Calculated properties

According to HSE, KGdGe2O6 (space group C2/c) has a calculated Eg of 5.39 eV.
At the TASK level, the (100) intermetallic HfAu4Ga surface (space group Cmmm) (7.3 Å thick film) shows a calculated Eg of 0.00 eV.
At the HSE level, CsMgZnCl5 (space group C2/c) shows a calculated Eg of 5.85 eV.
According to HSE06+D3(BJ), InS (indium sulfide) (space group R3m) (-3.6% biaxial strain parallel to (0001)) has a calculated Eg of 2.39 eV. In the lab, unstrained InS (β, orthorhombic, Pnnm) shows a band gap of 2.07 eV (indirect).
At the LDA level, CrB-type ScSi (space group Cmcm) (uniaxial ε_[010] = -3%, ε⊥ = 0) shows a calculated Eg of 0.00 eV. Measurements on unstrained ScSi (Cmcm) find a band gap of 0 eV (metallic, no gap).
According to r²SCAN, KTaB2O6 (space group Pmn21) has a calculated Eg of 4.25 eV.
According to B3LYP, LiInS2 (lithium indium sulfide) (space group P-4m2) has a calculated Eg of 3.29 eV. Measurements on LiInS2 (Pna21) find a band gap of 3.56 eV (295 K, optical transmittance).
At the HSE level, BaGdCl5 (barium gadolinium chloride) (space group C2/c) shows a calculated Eg of 5.23 eV.
At the r²SCAN level, Sr2Cu2CdO2Se2 (space group I4/mmm) (constrained to the Sr2Cu2ZnO2Se2 lattice) shows a calculated Eg of 0.00 eV.
At the HSE level, C17H17NO3 (space group P21/m) shows a calculated Eg of 2.90 eV.
At the r²SCAN level, YMg2Ni9 (space group R-3m) shows a calculated Eg of 0.00 eV.
According to GGA-PBEsol, Rb2KNb3O9 (rubidium potassium niobium oxide) (space group P3m1) (under an applied pressure of 12 GPa) has a calculated Eg of 1.83 eV.
At the HSE level, Li2MgRhO4 (space group P2/m) shows a calculated Eg of 1.29 eV.
According to r²SCAN, SrCu2P4 (strontium copper phosphide) (space group I4/mmm) has a calculated Eg of 0.00 eV.
According to HSE, SrCa8Sb6 (strontium calcium antimonide) (space group R-3) has a calculated Eg of 1.53 eV.
At the r2SCAN+rVV10 level, W2CoIrSi2 (tungsten cobalt iridium silicide) (space group R-3m) (constrained to the W2CoNiSi2 lattice) shows a calculated Eg of 0.00 eV.